DFT results

r²SCAN run on La₇Ru₂Ga₂ in Imm2 finished: field gradient Vzz (Ga) = -1.94 ×10²¹ V/m², field gradient's asymmetry (Ga) = 0.60, quadrupole coupling size (Ga) = 8.02 MHz, highest NQR line (Ga) = 4.24 MHz
r2SCAN with HSE06 band edges run on Ca₂Al₂Hf₂O₉ in Pbcn, Al_{Hf} defect finished: zero phonon line (electron capture at charge 0) = 5.10 eV, relaxation energy (electron capture at charge 0) = 1.27 eV, mean phonon energy (electron capture at charge 0) = 69 meV, lower bound on the Huang Rhys factor (electron capture at charge 0) = 18.6, classical barrier to nonradiative capture (electron capture at charge 0) = 2.87 eV, emission peak if radiative (electron capture at charge 0) = 3.83 eV
r2SCANh run on rhombohedral LaAlO₃ finished: formation energy = -3.65 eV per atom; vs measured: formation enthalpy -3588 kJ/mol for La2Al2O6, or -3.7185 eV/atom (298 K)
r²SCAN run on Y₃AuAl₃Sn₂ in P6̄2m finished: nearest neighbours (Au–Al) = 2.73 Å, nearest neighbours (Al–Sn) = 2.92 Å, nearest neighbours (Y–Au) = 2.93 Å
r2SCAN+rVV10 run on Ir₃AsSe₇ in R3 finished: formation energy = -0.46 eV per atom
r2SCAN with HSE06 band edges run on crystalline VW on amorphous HfO2 with 2 O/nm² between them (remark: a learned potential made the glass; doubtful) finished: hole barrier = 4.024 eV
r²SCAN run on Fe3Pd4 in C2/m finished: largest atomic moment = 3.29 μB, magnetisation = 1.26 T, size of the spin polarisation at Fermi level = 55 %, lead of parallel spins over the best other order = 20 meV per magnetic atom
r2SCAN+rVV10 with HSE06 band edges run on I41/amd YSi2(001) on P3m1 CuScS2(11-20) (remark: this method failed a lab check: a barrier's change between two metals on one substrate) finished: electron barrier = 0.896 eV, hole barrier = 0.952 eV
r²SCAN run on LaNiPtSb2 in P4/nmm finished: interband ε2 (3 eV) = 11, interband ε2 (5 eV) = 8.2
MS-B86bl run on PtB3 in P-6m2 finished: density of states within about 0.2 eV of the Fermi level = 0.286 states/eV per atom, mean Fermi velocity = 6.090 10⁵ m/s
r²SCAN run on MgV₂O₆ in C2/c (remark: without LO-TO splitting) finished: highest zone-center phonon = 994 cm⁻¹; vs measured: MgV2O6 (monoclinic brannerite-type, C2/m): highest zone-centre phonon 922 cm⁻¹ (powder, 300 K, Raman)
PBEsol+DMFT at 600 K with a fixed double counting, paramagnetic run on TmFeRh₂ in Fm3̄m, double counting: fixed, bands: pbesol, kelvin: 600 (remark: 4f levels left out; 4f moments left out) finished: paramagnet's gap by DMFT = 0.0 eV, paramagnet's largest lasting local moment along one axis by DMFT = 2.98 μB, largest instantaneous local moment along one axis by DMFT = 3.10 μB
r²SCAN run on KPt4Si4 in I422 finished: volume = 18.1 Å³ per atom
r2SCAN-L run on Mg₃PtSi₃Ge₂ in P6̄2m finished: volume = 17.2 Å³ per atom
r²SCAN run on Pd3Pt4Zn2 in C2/m finished: field gradient Vzz (Zn) = -4.57 ×10²¹ V/m², field gradient's asymmetry (Zn) = 0.41, quadrupole coupling size (Zn) = 13.5 MHz, highest NQR line (Zn) = 3.92 MHz
GGA-PBEsol run on Cs₂K₂HgSb₂ in R3̄m finished: theoretical widest gap near the Fermi level = 0.792 eV, theoretical gap between filled and empty levels = 0.792 eV
r²SCAN run on La5Pd5Zn2 in C2/m finished: volume = 24.2 Å³ per atom
r²SCAN run on LiSc₄Al₃ in P4/mmm finished: formation energy = -0.35 eV per atom
r²SCAN run on NbCoB₄ in P6/mmm finished: field gradient Vzz (Nb) = 5.93 ×10²¹ V/m², field gradient's asymmetry (Nb) = 0.00, quadrupole coupling size (Nb) = 45.9 MHz, highest NQR line (Nb) = 7.65 MHz, field gradient Vzz (Co) = 4.31 ×10²¹ V/m², field gradient's asymmetry (Co) = 0.00
r2SCAN+rVV10 run on Hf₃TiBi₄ in Pmmn finished: formation energy = -0.23 eV per atom
r2SCAN+U run on Ca₂CrMoO₆ in P2₁/c finished: mean Bader charge (Ca) = 1.60 e, mean Bader charge (Cr) = 1.90 e, mean Bader charge (Mo) = 2.62 e, mean Bader charge (O) = -1.29 e
r2SCAN+rVV10 and r2SCAN run on MgCd₂Te₃ in Cc (remark: signs depend on the cell's orientation) finished: piezoelectric strain coefficient (d31) = 1.7 pC/N, piezoelectric strain coefficient (d32) = 1.7 pC/N, piezoelectric strain coefficient (d33) = -3.4 pC/N, piezoelectric strain coefficient (d35) = 0.1 pC/N
r²SCAN run on SmIr₂Ge₂ in P4/nmm finished: plasma energy (a) = 4.7 eV, plasma energy (c) = 2.1 eV
r2SCAN+rVV10 shifted to the HSE06 gap run on Ca₃MgTe₄ in Cmmm finished: theoretical onset above band gap = 0.65 eV, onset of direct absorption at 10 per μm = 3.69 eV, direct absorption at 589 nm = 0.00 per μm, efficiency of an ideal solar cell 0.5 μm thick by direct absorption = 5.4 %
r2SCAN+U+rVV10 run on Co₂ClF₃ in C2/m finished: energy above hull = 90 meV/atom, density = 3.77 g/cm³
r²SCAN run on LuMn6Ge6 in P6/mmm finished: nearest neighbours (Mn–Ge) = 2.51 Å, nearest neighbours (Ge–Ge) = 2.56 Å, nearest neighbours (Lu–Ge) = 2.78 Å
PET-OMat-S (machine-learned potential) run on Li₂MgZnAs₂ in P4̄m2, SL with (m, n) = (2, 2) finished: formation energy = -0.63 eV per atom
r2SCAN with spin–orbit coupling run on KMo₃Se₃ in P6₃/m, hole carriers (remark: The undoped crystal's own electrons and holes change the coefficient by 10 μV/K or more up to 10²⁰ per cm³ at 300 K, up to 10²⁰ at 600 K and up to 10²⁰ at 900 K, and the second set's often at heavier doping and lower temperature too. Those values, of which some even have their sign reversed, hang on the overlap, and on giving electrons and holes the same relaxation time. r2SCAN can close a real gap. HSE06 gives these bands no gap) finished: Seebeck coefficient at 600 K (doping 1e+18 per cm³) = -2 μV/K, Seebeck coefficient at 600 K (doping 1e+19 per cm³) = -1 μV/K, Seebeck coefficient at 600 K (doping 1e+20 per cm³) = -1 μV/K
r2SCAN+rVV10 run on C₈H₂₃AgN₂O₅ in P1̄ finished: formation energy = -0.47 eV per atom
r²SCAN run on YBi₂O₄Cl in P4/mmm finished: gap slope with pressure = -19.4 meV/GPa, theoretical gap slope with log volume = 1.35 eV, theoretical least direct gap slope with log volume = 2.19 eV, hydrostatic bulk modulus = 69.7 GPa
r²SCAN run on LaAu₂Ge₂ in I4/mmm finished: field gradient's asymmetry (La) = 0.00, field gradient Vzz (Ge) = 4.46 ×10²¹ V/m², field gradient's asymmetry (Ge) = 0.00
r²SCAN run on SrYPt₂As₂ in P6₃/mmc finished: mean Bader charge (Sr) = 1.45 e, mean Bader charge (Y) = 1.89 e, mean Bader charge (Pt) = -1.09 e, mean Bader charge (As) = -0.59 e